Simulation summary

formula  space group  case  method  remark  result  lab value
HfSe  P63/mmc, No. 194  -  SOGGA  doubtful  average band velocity magnitude at E_F 4.667 10⁵ m/s  -
Zr3Fe8Sn  R3m, No. 160  -  DFT (r2SCAN)  -  Bader partial charge averaged over Zr sites 1.36 e; Bader partial charge averaged over Fe sites -0.47 e; Bader partial charge averaged over Sn sites -0.30 e  -
Cm(CN2)F  Cmcm, No. 63  -  DFT (r2SCAN)  -  energy separation to the next valence band of the same spin 0.30 eV  -
Y5Ge3  P63/mcm  -  DFT (r2SCAN)  -  formation energy from the elements -0.95 eV atom⁻¹  formation enthalpy -719 kJ/mol (at 298 K)
ZrVO4  P21/c, No. 14  -  r2SCAN+U  -  shear modulus 106 GPa; Young modulus 276 GPa; ν 0.30; density 5.05 g/cm³; incompressibility K 223 GPa; universal anisotropy index (5G_V/G_R + K_V/K_R − 6) 1.2  -
Cs3NdAs2O6  P-3m1, No. 164  -  DFT (r2SCAN)  4f levels left out  hull distance 0.0 meV atom⁻¹; density 5.05 g/cm³  -
Pm3Nb2N6 (1 0 0)  I4/mmm, No. 139  -  DFT (r2SCAN)  -  vacuum work function 2.54 eV  -
GeSbSe  Pnna, No. 52  at 300 kelvin  r2SCAN+rVV10  -  phonon thermal conductivity along the a axis 2.5 W/(m·K); lattice thermal conductivity along the b axis 2.8 W/(m·K); lattice part of the thermal conductivity along c 0.56 W/(m·K)  -
CuPt-ordered InGaAs2  R3m  -  r2SCAN+SOC  The undoped crystal's own electrons and holes change the coefficient by 10 μV/K or more up to 10¹⁸ per cm³ at 300 K, up to 10¹⁹ at 600 K and up to 10¹⁹ at 900 K, and the second set's often at heavier doping and lower temperature too. Those values, of which some even have their sign reversed, hang on the gap, and on giving electrons and holes the same relaxation time. r2SCAN usually makes a gap too narrow. HSE06 gives these bands a gap of 0.38 eV  300 K thermoelectric power (TEP) without doping -136 uV/K; 600 K thermoelectric power (TEP) without doping -94 uV/K; 900 K thermoelectric power (TEP) without doping -76 uV/K  -
cubic perovskite SrCoO3  Pm-3m  -  DFT (r2SCAN)  -  bulk modulus 157 GPa  -
Sr10Mg5W2Mo3O30  C2/m, No. 12  -  DFT (r2SCAN)  -  number of 5d electrons per tungsten atom in filled states 3.1; occupied W 5d band center relative to the valence band maximum -4.19 eV; number of 4d electrons per molybdenum atom in filled states 3.3; occupied Mo 4d band center relative to the valence band maximum -4.20 eV; number of 2p electrons per oxygen atom in filled states 5.1; occupied O 2p band center relative to the valence band maximum -2.04 eV  -
CsKIn2Pb2  P4mm, No. 99  -  MACE-MPA-0 (machine-learned potential)  -  lowest ω_opt(Γ) (< 0 if imaginary) 36.68 cm⁻¹  -
Ge3O4  P21/c  -  hybrid DFT (HSE06)  -  theoretical E_gap 3.24 eV  -
ZrRh2Ga  Immm, No. 71  -  DFT (r2SCAN)  -  density of states within about 0.4 eV of the Fermi energy 0.297 states/eV per atom; highest Γ-point phonon frequency of the simulation cell 225.5 cm⁻¹  -
ordered Sn0.25Ge0.25Si0.5 (0 1 0)  Pna21, No. 33  -  DFT (r2SCAN)  -  surface formation energy 1.03 J/m^2  -
Ni2PdPt2  R-3m  -  DFT (r2SCAN)  -  bulk modulus 214 GPa  -
TlCu2Se2  I4/mmm, No. 139  -  DFT (r2SCAN)  -  abs. cross section per particle volume (small sphere in water, 400–700 nm) 8.4 μm²/μm³; abs. cross section per particle volume (small sphere in water, 700–1350 nm) 13 μm²/μm³  -
MnZrF6·5H2O  C2, No. 5  -  r2SCAN+U+rVV10  -  density 2.74 g/cm³; energy relative to competing phases 0 meV atom⁻¹  -
KNaGeO3  Pna21  -  DFT (r2SCAN)  -  shear modulus 27 GPa; Young modulus 68 GPa  -
hexagonal Cd(10-11) on cubic CaO(100)  -  -  r2SCAN+rVV10  -  shortest film–substrate distance 2.37 Å; interface dipole (ID) 2.04 eV  -
ordered Zr0.25Ti0.75V2  Cm, No. 8  -  DFT (r2SCAN)  -  theoretical E_gap 0.00 eV  -
ordered AlAs0.4Sb0.6  Imm2, No. 44  -  GAM  -  orientationally averaged effective hole mass (harmonic average) 0.308 m₀  -
Heusler ScPd2Sn  Fm-3m  -  r2SCAN+rVV10  -  bulk modulus 143 GPa  -
Cs2K2OCl2  I4/mmm, No. 139  -  r2SCAN+rVV10  -  hull distance 8 meV atom⁻¹; cohesive energy E_c 3.12 eV atom⁻¹; density 3.19 g/cm³  -
Ca5NbN5  Cm, No. 8  -  DFT (r2SCAN)  signs depend on the cell's orientation  SHG coefficient d33 -37.7 pm/V; SHG coefficient d13 -18.0 pm/V; SHG coefficient d31 14.0 pm/V; SHG coefficient d32 11.2 pm/V; SHG coefficient d11 -8.20 pm/V; SHG coefficient d12 -1.20 pm/V  -
Mg2NiSn2  C2/m, No. 12  -  DFT (r2SCAN)  -  NN Ni–Sn separation 2.56 Å; NN Mg–Ni separation 2.73 Å  -
Cs2CeCl8  C2/m, No. 12  -  r2SCAN+rVV10  -  VB1–VB2 splitting 0.00 eV  -
NaNi2CoO6 (0 0 1)  P2/m, No. 10  spin polarisation off  r2SCAN+U+rVV10  -  surface formation energy 0.26 J/m^2  -
Ag2MgSiS4  I-4, No. 82  antisite magnesium on the silicon sublattice (Mg(Si)), under the most favorable growth conditions for the defect  r2SCAN with HSE06 band edges  -  midgap formation energy 1.66 eV  -
HgGaPaO5  C2/c, No. 15  -  DFT (r2SCAN)  -  hole effective mass at 5° from [10−1] 0.88 m₀; m_h* along b 8.3 m₀; hole effective mass at 6° from [101] 19 m₀  -
Ca3Ce2PuP6  C2/m, No. 12  -  r2SCAN shifted to the HSE06 gap  -  theoretical absorption threshold measured from the band-gap energy 0.21 eV; photon energy hν at the 10 per micron onset of direct absorption 1.30 eV; α_direct at λ = 589 nm 48 per μm; ideal solar conversion efficiency of a 0.5 micron thick PV cell without phonon-assisted absorption 23.2 %  -
Na2O2·8H2O (0 0 1)  C2/c, No. 15  OH2 (out of O2H3) termination above H and, on the other side, OH (out of O2H3) termination above O2H3  r2SCAN+rVV10  -  mean specific surface energy 0.39 J/m^2; energy of filled surface states above the top of the valence band 0.16 eV; unoccupied surface-state position below the conduction band edge 0.18 eV; average isotropic surface stress (positive = tensile) 0.3 N/m  -